{"compound": "Al4CoO8Zn", "space_group": "F-43m", "method": "r2SCAN+U", "V/N [Å^3/atom]": 9}
{"compound": "LiNiPO4", "space_group": "Pnma", "measured": "volume 9.81 Å³/atom (diffraction)", "method": "r2SCAN+U", "V/N [Å^3/atom]": 10}
{"compound": "NiPt4Al", "space_group": "Cmmm", "method": "DFT (r2SCAN)", "NN Ni–Pt separation [angstrom]": 2.60, "NN Pt–Al separation [angstrom]": 2.61}
{"compound": "Mg4TeSe3", "space_group": "R3m", "system": "interstitial Mg, in the growth that favours it most", "method": "r2SCAN+rVV10 with HSE06 band edges", "remark": "further charges may be stable", "formation energy (E_F = E_g/2) [eV]": 0.68}
{"compound": "Ag3CuSe2", "space_group": "R32", "system": "-1.5% biaxial strain in the (11-20) plane", "method": "r2SCAN+SOC", "V/N [Å^3/atom]": 21}
{"compound": "B3FrH12Sr", "space_group": "P2_12_12", "method": "DFT (r2SCAN)", "average net Bader charge per Fr atom [e]": 0.90, "average net Bader charge per Sr atom [e]": 1.63, "average net Bader charge per B atom [e]": 1.79, "average net Bader charge per H atom [e]": -0.66}
{"compound": "CaMgPtIn", "space_group": "Amm2", "method": "DFT (r2SCAN)", "E_f [eV per atom]": -0.8}
{"compound": "Al0.5Ga0.5As on (001) GaAs with C substitution for As at the interface", "system": "1.56×10¹⁴ per cm²", "method": "hybrid DFT (HSE06)", "segregation energy E_seg from the GaAs interior [eV]": -0.21, "segregation energy E_seg from the Al0.5Ga0.5As interior [eV]": -0.07, "dopant energy in bulk Al0.5Ga0.5As relative to bulk GaAs [eV]": -0.15}
{"compound": "NaCl(100) [Fm-3m]/Ca2GeO4(100) [Pnma] heterostructure", "method": "r2SCAN+rVV10 with HSE06 band edges", "valence band offset (NaCl relative to Ca2GeO4) [eV]": -0.499, "conduction band offset (NaCl relative to Ca2GeO4) [eV]": 0.733}
{"compound": "Hg6MgS7", "space_group": "R3m", "method": "PET-OMAD-S (machine-learned potential)", "V/N [Å^3/atom]": 25}
{"compound": "O8S2SrZn", "space_group": "R-3", "system": "at 300 K", "method": "DFT (r2SCAN)", "force from third-order IFCs as % of that from second-order IFCs at classical thermal displacements": 12, "four-phonon share of heat-carrying phonon scattering in per cent": 15, "wave-like tunneling share of κ_L in percent": 19}
{"compound": "CoO6SeSr", "space_group": "C2", "method": "r2SCAN+U", "E_hull [meV per atom]": 135, "theoretical density [g cm⁻³]": 4.82}
{"compound": "Mg2ZnN2", "space_group": "C2/m", "method": "DFT (PBEsol)", "E_f [eV per atom]": -0.5}
{"compound": "AsGeMgSb", "space_group": "P-4", "system": "2 + 2 superlattice", "method": "SG4", "theoretical band gap [eV]": 0.4}
{"compound": "La2CoIrO6", "space_group": "P21/c", "method": "r2SCAN+U", "√⟨u_a²⟩ of Ir at 298 K [angstrom]": 0.058, "RMS atomic displacement (Ir, b axis, 298 K) [angstrom]": 0.058, "rms displacement of Ir along c at 298 K [angstrom]": 0.058, "√⟨u_a²⟩ of O at 298 K [angstrom]": 0.086, "RMS atomic displacement (O, b axis, 298 K) [angstrom]": 0.090, "rms displacement of O along c at 298 K [angstrom]": 0.085}
{"compound": "ClGeLaO3", "space_group": "C2/m", "method": "hybrid DFT (HSE06)", "theoretical direct gap E_g^dir [eV]": 6.05, "theoretical band gap including spin-orbit coupling [eV]": 5.78}
{"compound": "Cu3RhTi2", "space_group": "Fddd", "method": "DFT (r2SCAN)", "ħω_p [eV]": 2.54, "v_F,rms [×10⁵ m/s]": 2.17, "ρλ [×10⁻¹⁶ Ω m²]": 18.8, "minimum plasma energy ħω_p [eV]": 2.25, "maximum plasma frequency [eV]": 3.02, "ρ_0λ along the best axis [×10⁻¹⁶ Ω m²]": 14.0}
{"compound": "CsCl-type CsBr", "space_group": "Pm-3m", "method": "r2SCAN+rVV10 and r2SCAN", "Fröhlich coupling constant α for electrons": 3.56, "polaron binding energy E_pol (electron) [meV]": 54, "polaron-renormalized electron effective mass [m₀]": 0.93, "effective longitudinal optical phonon frequency [meV]": 14}
{"compound": "F5NaOY2(11-20) slab", "space_group": "P3m1", "method": "DFT (r2SCAN)", "surface energy σ [J/m^2]": 0.7}
{"compound": "F6MgNiSr", "space_group": "P-31c", "method": "r2SCAN+U", "magnetic moment on the nickel atom [μ_B]": 1.75, "magnetic moment on the fluorine atom [μ_B]": 0.03}
{"compound": "Cr2Hg2S6Ta", "space_group": "C2/m", "method": "r2SCAN+rVV10", "V/N [Å^3/atom]": 22}
{"compound": "Li3MnO4", "space_group": "Pmn21", "system": "at 300 K", "method": "r2SCAN+U", "phonon thermal conductivity in the a direction inside one 100 nm grain [W/mK]": 10, "lattice contribution to the thermal conductivity along b within one grain of size 100 nm [W/mK]": 7.3, "lattice contribution to the thermal conductivity along c within one grain of size 100 nm [W/mK]": 13}
{"compound": "Bi4Th3", "space_group": "I-43d", "system": "at 300 K", "method": "r2SCAN+rVV10", "lattice thermal conductivity [W/mK]": 2.4, "lattice thermal conductivity without isotope scattering [W/mK]": 2.4, "polycrystalline lattice thermal conductivity (100 nm grain size) [W/mK]": 1.8, "thermal diffusivity of the lattice [mm²/s]": 1.9, "volumetric heat capacity at constant volume [MJ/(m³ K)]": 1.28, "heat-capacity-weighted anharmonic phonon linewidth as a percentage of frequency": 0.78}
{"compound": "InLaS2", "space_group": "P6_3/mmc", "method": "r2SCAN+rVV10 shifted to the HSE06 gap", "n_o(589 nm)": 2.93, "refractive index n_c at 589 nm": 2.95}
{"compound": "Au3O6Y", "space_group": "P-1", "method": "DFT (r2SCAN)", "theoretical density [g cm⁻³]": 9.43, "energy above the convex hull of competing phases [meV per atom]": 33, "cohesive energy [eV per atom]": 4.22, "DOS at the Fermi level [per eV per atom]": 0.10}
{"compound": "Mg2Rb3S6U", "space_group": "C2/m", "method": "r2SCAN+rVV10", "energy offset ΔE to the next same-spin valence band [eV]": 0.54, "absolute VBM↑–VBM↓ separation [eV]": 0.59}
{"compound": "F2Mg", "system": "(110)-oriented film, about 10 Å thick, with Br for the outermost F", "method": "DFT (LDA)", "valence band maximum below the vacuum level [eV]": 5.0}
{"compound": "CoO8S2Tl", "space_group": "C2/m", "method": "r2SCAN+U", "electric field gradient (EFG) V_zz at sulfur nuclei [×10²¹ V/m²]": -2.58, "S quadrupolar asymmetry parameter η_Q": 0.08, "magnitude of the S quadrupole coupling constant [MHz]": 4.33, "highest ν_NQR(S) [MHz]": 2.17}
{"compound": "PuH2CP2O6", "space_group": "C2/m", "method": "r2SCAN+U", "⟨V_Bader⟩(Pu) [Å³]": 15.6, "⟨V_Bader⟩(H) [Å³]": 5.5, "⟨V_Bader⟩(C) [Å³]": 12.9, "⟨V_Bader⟩(P) [Å³]": 3.4, "⟨V_Bader⟩(O) [Å³]": 15.4}
{"compound": "Au2V", "space_group": "Cmcm", "system": "on the r2SCAN structure", "method": "RPA", "E_f [eV per atom]": 0.0}
{"compound": "ordered Cs2Te0.5S0.5", "space_group": "P4/mmm", "method": "diffusion Monte Carlo on cohesion (with LDA's fixed nodes)", "atomisation energy per atom calculated with diffusion QMC [eV per atom]": 2.64}
{"compound": "InxAl1−xP (x = 0.1875)/InxAl1−xP (x = 0.375) heterostructure (substrate: GaAs(001))", "method": "HSE06+SOC", "conduction band offset (In0.375Al0.625P relative to In0.1875Al0.8125P) [eV]": 0.154, "valence band offset (In0.1875Al0.8125P relative to In0.375Al0.625P) [eV]": -0.052, "theoretical E_g(In0.1875Al0.8125P) [eV]": 2.039, "theoretical E_g(In0.375Al0.625P) [eV]": 2.141}